compound, symmetry, method, remark, result, lab value
orthorhombic PbMgNiO4, Imma, r²SCAN+U, -, distance to the convex hull 40 meV/atom; D_calc 6.89 g cm⁻³; formation enthalpy with spin-orbit coupling -1.624 eV/atom, -
FrAgPS3, C2/m, r²SCAN+rVV10, -, distance to the convex hull 0.0 meV/atom; D_calc 4.42 g cm⁻³; formation enthalpy with spin-orbit coupling -0.693 eV/atom, -
monoclinic Ba2TeSe4, P2_1/m, r²SCAN+rVV10, -, distance to the convex hull 61 meV/atom; energy of cohesion 3.90 eV/atom; D_calc 5.34 g cm⁻³; formation enthalpy with spin-orbit coupling -1.358 eV/atom, -
MnGeF4, Pmn21, r²SCAN+U, -, distance to the convex hull 107 meV/atom; D_calc 3.80 g cm⁻³, -
rhombohedral GdSc(BO3)2, R-3, r2SCAN, -, distance to the convex hull 14 meV/atom; energy of cohesion 7.03 eV/atom; D_calc 4.76 g cm⁻³, -
monoclinic C18H38N4O7, C2, r²SCAN+rVV10, -, distance to the convex hull 85 meV/atom; energy of cohesion 4.38 eV/atom; D_calc 1.29 g cm⁻³, -
Sr6N3HI2, P-3m1, r²SCAN+rVV10, -, distance to the convex hull 9 meV/atom; energy of cohesion 3.77 eV/atom; D_calc 4.71 g cm⁻³; formation enthalpy with spin-orbit coupling -1.156 eV/atom, -
monoclinic C16H14BrNO4, P2_1, r²SCAN+rVV10, -, distance to the convex hull 285 meV/atom; energy of cohesion 5.01 eV/atom; D_calc 1.78 g cm⁻³, -
Be4H7F, Pmn21, r2SCAN, -, distance to the convex hull 62 meV/atom; energy of cohesion 3.16 eV/atom; D_calc 0.97 g cm⁻³, -
cubic MgZrRhAl, F-43m, r2SCAN, -, distance to the convex hull 53 meV/atom; energy of cohesion 4.74 eV/atom; D_calc 6.13 g cm⁻³, -
orthorhombic Bi24O33(AsO4)2, P222, r2SCAN, -, distance to the convex hull 3 meV/atom; energy of cohesion 3.97 eV/atom; D_calc 8.87 g cm⁻³; formation enthalpy with spin-orbit coupling -1.175 eV/atom, -
orthorhombic InAlCl4, Pnma, r²SCAN+rVV10, -, distance to the convex hull 0.0 meV/atom; energy of cohesion 3.55 eV/atom; D_calc 2.78 g cm⁻³, -
monoclinic BaSb2Se4, P2_1/c, r²SCAN+rVV10, -, distance to the convex hull 0.0 meV/atom; energy of cohesion 3.60 eV/atom; D_calc 5.59 g cm⁻³; formation enthalpy with spin-orbit coupling -0.938 eV/atom, -
monoclinic Bi2RuO5, P2_1/c, r2SCAN, "One compound that might be among its lowest competing phases, Bi15Ru16O55 (from the Materials Project, space group Cm, with 172 atoms in its primitive cell), went uncalculated, so the energy above the hull may be too low", distance to the convex hull 97 meV/atom, -
tetragonal Zn2SnGeN4, I-4, r2SCAN, -, distance to the convex hull 15 meV/atom; energy of cohesion 3.85 eV/atom; D_calc 6.35 g cm⁻³; formation enthalpy with spin-orbit coupling -0.195 eV/atom, -
Sn21O6(OH)14Cl16, R32, r2SCAN, -, distance to the convex hull 0.0 meV/atom; energy of cohesion 3.75 eV/atom; D_calc 4.34 g cm⁻³; formation enthalpy with spin-orbit coupling -1.221 eV/atom, density = 4.42 g/cm³